Sn4SbTeSe2 (space group P2/m) was studied in r²SCAN+rVV10, where its imaginary part of the interband dielectric function at 3 eV equals 16 and its imaginary part of the interband dielectric function at 5 eV equals 3.2.
Within r2SCAN, Ag5Zn2Sn (space group I4/mmm) is found to have an imaginary part of the interband dielectric function at 3 eV of 7.9 and an imaginary part of the interband dielectric function at 5 eV of 3.5.
orthorhombic Ag2CrO4 was studied in r2SCAN, where its B/G equals 6.08, its longitudinal sound velocity equals 3.73 km/s, its transverse speed of sound equals 1.37 km/s, its Debye sound velocity v_D equals 1.56 km/s, its Debye temperature θ_D equals 194 K and its minimum phonon thermal conductivity equals 0.63 W/m·K.
Free carriers (electrons) in PdSb2S4 (space group P2_1/c) was studied in HSE06 + spin-orbit coupling, where its absolute Seebeck coefficient S(T = 300 K) at doping level N = 1e+18 cm⁻³ equals -615 μV/K, its absolute Seebeck coefficient S(T = 300 K) at doping level N = 1e+19 cm⁻³ equals -418 μV/K, its absolute Seebeck coefficient S(T = 300 K) at doping level N = 1e+20 cm⁻³ equals -233 μV/K and its absolute Seebeck coefficient S(T = 300 K) at doping level N = 1e+21 cm⁻³ equals -86 μV/K.
CuAu-ordered CuGaS2 was studied in r2SCAN, where its volume per atom equals 18.6 Å³ per atom. Experiment gives CuGaS2 (I-42d) a volume of 18.75 Å³/atom (diffraction).
CaLaIr4As4 (space group P4/mmm) was studied in PBEsol, where its calculated band-gap energy equals 0.00 eV.
Within r²SCAN + spin-orbit coupling, free holes in Mg2SnSiN4 (space group I-42m) is found to have a peak thermoelectric power factor per relaxation time at 300 K of 12 ×10¹⁰ W/(m K² s), a peak thermoelectric power factor per relaxation time at 600 K of 22 ×10¹⁰ W/(m K² s) and a peak thermoelectric power factor per relaxation time at 900 K of 31 ×10¹⁰ W/(m K² s).
Within r2SCAN, CsKTeF6 (space group P312) (+3.6% shear strain between [0001] and [11-20]) is found to have a calculated minimum direct energy gap of 4.553 eV.
Within r2SCAN, Na2InTiS4 (space group P2/m) is found to have an energy separation to the next valence band of the same spin of 0.15 eV.
Within r2SCAN, Sc3RuGa2 (space group P4/mmm) is found to have an electron occupation of the 4p subshell per gallium atom of 2.4 and a centroid of the occupied Ga 4p PDOS (E_F = 0) of -2.45 eV.
Within r2SCAN, Ca5TiSn4(BO3)10 (space group P-1) is found to have an electron occupation of the 3d subshell per titanium atom of 1.9, a band center ε_3d − E_VBM of occupied Ti states of -3.28 eV, an electron occupation of the 5s subshell per tin atom of 0.6, a band center ε_5s − E_VBM of occupied Sn states of -7.10 eV, an electron occupation of the 5p subshell per tin atom of 0.9 and a band center ε_5p − E_VBM of occupied Sn states of -4.62 eV.
Within PBEsol, MgCdZn2Se4 (space group Pmm2) is found to have a lowest optical phonon frequency at Γ (imaginary shown as negative) of 40.17 cm⁻¹.
LiErW2O8 (space group P2/c) was studied in r2SCAN, where its NN W–O separation equals 1.78 Å, its NN Li–O separation equals 2.04 Å and its NN Er–O separation equals 2.19 Å.
Within r2SCAN, K3B6O10Br (space group R3m) (at 300 K) is found to have a 100 × F_cubic/F_harmonic at classical thermal displacements of 12, a percentage share of four-phonon interactions in the scattering of heat-conducting phonons of 20 and a Wigner coherence term as a percentage of total κ_L of 15.
Mn4Co3Pd (space group P4/mmm) was studied in r2SCAN, where its v_L (polycrystal) equals 6.017 km/s, its transverse wave speed c_T in a polycrystalline solid equals 3.356 km/s and its Debye temperature (elastic) equals 480.6 K.
the CuInSiS4 (100) surface (space group I-4) (terminated by a half-occupied layer of S over S) was studied in r2SCAN, where its displacement of surface sulfur atoms away from the middle of the slab equals 0.01 Å.